cesium strontium fluoride [P4/mbm] was studied in DFT-r2SCAN, where its magnetic moment per atom equals 0.00 Bohr magnetons per atom.
Na₃LaZnS₄ [R3m] was studied in r2SCAN+rVV10, where its calculated density equals 3.32 g/cm^3 and its atomization energy per atom equals 3.93 eV atom⁻¹.
CsRaBaPt [P3m1] was studied in r2SCAN+rVV10, where its calculated density equals 5.03 g/cm^3, its atomization energy per atom equals 3.14 eV atom⁻¹ and its Fermi-level density of states equals 0.687 per eV per atom.
Within HSE06@PBE, InAlP₂ [P4̄m2] (-3.6% [100] uniaxial strain, lateral dimensions fixed) is found to have a calculated E_gap of 1.96 eV. In experiments on In0.5Al0.5P (zincblende random alloy, F-43m), the smallest direct gap is 2.6 eV (film, low-temperature optical absorption).
Within DFT-r2SCAN, a sheet of TiSTe [P3m1] (1 layer) (remark: doubtful) is found to have a density of states N(E) averaged over approximately EF ± 0.2 eV of 0.311 states/eV per atom.
Within r2SCAN, for the best-conducting or the mean polarisation, SrZnIn [P6₃/mmc] is found to have a lowest plasmon energy (best-conducting or mean polarization) of 10.98 eV.
Li₂MgAg₃ [P3̄m1] was studied in DFT-PBEsol, where its polycrystalline longitudinal elastic wave velocity vl equals 3.587 km/s, its polycrystalline shear wave velocity equals 1.670 km/s and its Debye temperature ΘD from the average sound velocity equals 222.0 K.
B2 NiGa [Pm3̄m] was studied in DFT-PBEsol, where its calculated density equals 8.99 g/cm^3 and its Fermi-level density of states equals 0.42 per eV per atom.